First-principles data

With r2SCAN+rVV10, we obtain for tetragonal barium silver antimonide (BaAgSb) (space group I41md) a calculated smallest valence-to-conduction band separation at the same k-point of 0.52 eV and a calculated band gap in the presence of spin-orbit coupling of 0.36 eV. Calculations on monoclinic C9H16O5S (space group P21) with DFT-HSE06 yield a calculated smallest valence-to-conduction band separation at the same k-point of 6.26 eV and a calculated band gap in the presence of spin-orbit coupling of 6.24 eV. With GLLB-SC, we obtain for double perovskite Sr2CaWO6 (space group P21/c) (geometry: r2SCAN) a calculated smallest valence-to-conduction band separation at the same k-point of 5.61 eV. Measurements on it find a band gap of 3.51 eV (double perovskite, powder, optical gap quoted from earlier work). Calculations on orthorhombic thallium zinc plutonium sulfide (TlZnPuS3) (space group Cmcm) with r2SCAN+rVV10 yield a calculated smallest valence-to-conduction band separation at the same k-point of 0.64 eV and a calculated band gap in the presence of spin-orbit coupling of 0.40 eV. Calculations on monoclinic cesium thulium telluride (Cs3Tm11Te18) (space group C2/m) with DFT-HSE06 (remark: 4f levels left out) yield a calculated smallest valence-to-conduction band separation at the same k-point of 1.53 eV, a calculated band gap in the presence of spin-orbit coupling of 1.19 eV and a calculated minimum direct band gap with spin-orbit coupling of 1.31 eV. With r2SCAN+rVV10, we obtain for pentahydrite (MgSO4·5H2O) a calculated smallest valence-to-conduction band separation at the same k-point of 5.79 eV. Calculations on K3Ce2PrS6 (space group C2/m) with DFT-HSE06 (remark: 4f levels left out) yield a calculated smallest valence-to-conduction band separation at the same k-point of 2.92 eV. With DFT-HSE06, we obtain for cubic rubidium zinc tin antimonide (Rb2Zn3Sn2Sb6) (space group I-43m) a calculated smallest valence-to-conduction band separation at the same k-point of 0.97 eV. Calculations on orthorhombic potassium platinum sulfide (K2PtS) (space group Cmcm) with DFT-HSE06 yield a calculated smallest valence-to-conduction band separation at the same k-point of 0.73 eV, a calculated band gap in the presence of spin-orbit coupling of 0.58 eV, a mass per unit volume of 4.97 g cm⁻³ and an E_hull (compound itself excluded from the hull) of 44 meV per atom. With DFT-HSE06, we obtain for orthorhombic lithium hafnium nitride (LiHf2N3) (space group Cmcm) a calculated smallest valence-to-conduction band separation at the same k-point of 1.54 eV. Calculations on orthorhombic VI2Br (space group Amm2) with DFT-HSE06 yield a calculated smallest valence-to-conduction band separation at the same k-point of 1.81 eV and a calculated band gap in the presence of spin-orbit coupling of 1.62 eV. Calculations on CaV2O6 (space group C2/m) with DFT-HSE06 yield a calculated smallest valence-to-conduction band separation at the same k-point of 4.24 eV. Calculations on monoclinic rubidium scandium titanium oxide (RbScTi2O6) (space group P21/m) with PBE0 yield a calculated smallest valence-to-conduction band separation at the same k-point of 5.77 eV and a mass per unit volume of 3.52 g cm⁻³. Calculations on rhombohedral yttrium oxide (Y2O3) (space group R3) with DFT-r2SCAN yield a calculated smallest valence-to-conduction band separation at the same k-point of 2.63 eV. When Y2O3 (Ia-3) is measured, the band gap is 5.6 eV (approximate). With DFT-HSE06, we obtain for rhombohedral rubidium lanthanum iridium oxide (Rb2La2IrO7) (space group R-3c) a calculated smallest valence-to-conduction band separation at the same k-point of 2.24 eV. Calculations on trigonal EuGeRuO6 (space group P312) with DFT-HSE06 yield a calculated smallest valence-to-conduction band separation at the same k-point of 2.54 eV. With GW (G0W0@r2SCAN), we obtain for tetragonal iron chromium oxide (FeCr2O4) (space group I41/amd) a calculated smallest valence-to-conduction band separation at the same k-point of 1.63 eV, a calculated band gap in the presence of spin-orbit coupling of 1.62 eV, a magnitude of the valence-band-edge exchange splitting of 2.17 eV, an energy separation between the spin-up and spin-down conduction band minima of 0.00 eV, a Z factor at the valence band edge of 0.61 and a quasiparticle weight at the conduction band minimum of 0.72. Measurements on FeCr2O4 (Fddd) find a band gap of 2.5 eV (single crystal, 10 K, optical conductivity onset from reflectivity). Calculations on tetragonal Rb2HfI2Cl4 (space group I4/mmm) with DFT-HSE06 yield a calculated smallest valence-to-conduction band separation at the same k-point of 4.07 eV, a calculated band gap in the presence of spin-orbit coupling of 3.76 eV and a calculated minimum direct band gap with spin-orbit coupling of 3.76 eV. Calculations on trigonal copper osmium fluoride (CuOsF6) (space group P-31c) with DFT-HSE06 yield a calculated smallest valence-to-conduction band separation at the same k-point of 0.50 eV. Calculations on MnO2 (space group Pbcn) with DFT-HSE06 yield a calculated smallest valence-to-conduction band separation at the same k-point of 2.50 eV. In experiments on MnO2 (β, P42/mnm), the band gap is 0.26 eV. Calculations on trigonal cesium sodium zinc fluoride (Cs3NaZn2F8) (space group P-3m1) with DFT-HSE06 yield a calculated smallest valence-to-conduction band separation at the same k-point of 7.36 eV and a calculated band gap in the presence of spin-orbit coupling of 7.34 eV. Calculations on monoclinic ordered Mg2.75Hg0.25As2 (space group Cc) with DFT-HSE06 yield a calculated smallest valence-to-conduction band separation at the same k-point of 1.64 eV. Calculations on monoclinic barium thulium silver sulfide (Ba2TmAg5S6) (space group C2/m) with DFT-HSE06 (remark: 4f levels left out) yield a calculated smallest valence-to-conduction band separation at the same k-point of 2.41 eV. With DFT-HSE06, we obtain for cubic sodium tin chloride (Na6SnCl8) (space group Fm-3m) a calculated smallest valence-to-conduction band separation at the same k-point of 4.49 eV, a calculated band gap in the presence of spin-orbit coupling of 4.27 eV and a calculated minimum direct band gap with spin-orbit coupling of 4.43 eV. With DFT-HSE06, we obtain for tetragonal manganese chromium niobium oxide (MnCrNbO6) (space group P42nm) a calculated smallest valence-to-conduction band separation at the same k-point of 2.48 eV. Calculations on Yb2AmTaO6 (space group P21/c) with DFT-HSE06 yield a calculated smallest valence-to-conduction band separation at the same k-point of 0.67 eV. With r2SCAN+U, we obtain for orthorhombic cesium thallium nickel fluoride (CsTlNiF6) (space group Imma) a calculated smallest valence-to-conduction band separation at the same k-point of 2.23 eV and a calculated band gap in the presence of spin-orbit coupling of 2.18 eV. Calculations on orthorhombic barium chromium oxide (BaCrO3) (space group C2221) with DFT-HSE06 yield a calculated smallest valence-to-conduction band separation at the same k-point of 1.99 eV. Calculations on orthorhombic ZnAl2As2Se (space group Cmc21) with r2SCAN+rVV10 yield a calculated smallest valence-to-conduction band separation at the same k-point of 2.41 eV. With r2SCAN+rVV10, we obtain for monoclinic barium phosphide (BaP3) (space group P21/c) a calculated smallest valence-to-conduction band separation at the same k-point of 1.70 eV. With DFT-HSE06, we obtain for monoclinic Ba2(CN2)Br2 (space group C2/m) a calculated smallest valence-to-conduction band separation at the same k-point of 5.25 eV. With PBE0, we obtain for Na3MoO4Cl (space group P4/nmm) a calculated smallest valence-to-conduction band separation at the same k-point of 6.86 eV.